[r²SCAN] orthorhombic Sr4CdGe3 (space group Pmm2, orthorhombic): magnetic moment = 0.0 Bohr magnetons per atom
[LDA] tetragonal Ca2ZnN2 (space group I4/mmm, tetragonal), biaxial ε∥ = +1.6%, (001) plane: average electron effective mass = 1.29 m_0
[r2SCAN+rVV10] Pb2(HF2)(PF6)F2 (space group P-1): density = 5.91 g/cc, energy relative to competing phases = -10 meV/atom, cohesive energy Ec = 4.13 eV per atom
[revPBE] NaYSe2 (space group R-3m), -1.6% biaxial strain in the (0001) plane: calculated smallest direct gap = 2.743 eV
[GGA-PBE] orthorhombic CuPt3O6 (space group Cmmm, orthorhombic): formation enthalpy = -0.5 eV per atom
[GGA-PBEsol] BN (space group F-43m) (remark: without LO-TO splitting): highest optical phonon frequency at Γ = 1047 cm⁻¹ [measured: highest zone-centre phonon 1056 cm⁻¹ (zinc blende (cubic), Raman scattering)]
[GGA-PBEsol] tetragonal Pd5InSb (space group P4/mmm, tetragonal): electrical resistivity at 300 K = 13 μΩ·cm
[vdW-DF-cx] L12 TiPd3 (space group Pm-3m), -1.6% uniaxial strain along [001]: mean carrier speed at the Fermi energy = 2.553 10⁵ m/s, strain energy per atom = 2.224 meV/atom, uniaxial normal stress (compression negative) = -2.946 GPa
[r²SCAN] tetragonal La3Ni2B2N3 (space group I4/mmm, tetragonal): density = 7.06 g/cc, energy relative to competing phases = 14 meV/atom, cohesive energy Ec = 5.93 eV per atom, total DOS at the Fermi energy = 0.35 per eV per atom [measured: density 6.942 g/cm³ (tetragonal, calculated from X-ray cell)]
[r²SCAN] tetragonal LuBi(PO4)2 (space group I-4m2, tetragonal): density = 6.47 g/cc, energy relative to competing phases = 32 meV/atom, cohesive energy Ec = 5.65 eV per atom
[r2SCAN+rVV10] monoclinic IrSiS (space group P2_1/c, monoclinic): formation enthalpy = -0.7 eV per atom
[PBE+D3(BJ)] SnSb2Se2Te2, sheet, two layers, turned 180°, Te over Sn: interlayer binding energy of the bilayer = 0.427 J/m2
[GGA-PBEsol] monoclinic ScGa3N4 (space group Cm, monoclinic): average nearest-neighbor distance around Ga (CN = 4) = 1.967 angstrom, average nearest-neighbor distance around Sc (CN = 4) = 2.051 angstrom
[r²SCAN] Ra2ZrSe4 (space group Pbam): optical dielectric constant = 6.41
[r2SCAN+D4] triclinic Hg7Al2Br8 (space group P-1, triclinic): magnetic moment = 0.0 Bohr magnetons per atom
[GGA-PBEsol] rock-salt niobium carbide (space group Fm-3m, cubic), biaxial ε∥ = +0.8%, (001) plane: in-plane ρλ product = 7.168 10⁻¹⁶ Ω m², ρλ product along [001] = 7.194 10⁻¹⁶ Ω m², strain energy per atom = 3.255 meV/atom, mean biaxial stress (tension positive) = 5.787 GPa